{"formula": "BN", "sg": "Fmm2, No. 42", "case": "(010) biaxial strain, ε = +1.5%", "xc": "rev-vdW-DF2", "volume [Å³ per atom]": 9, "expt.": "unstrained BN (F-43m): volume = 5.91 Å³/atom (diffraction)"}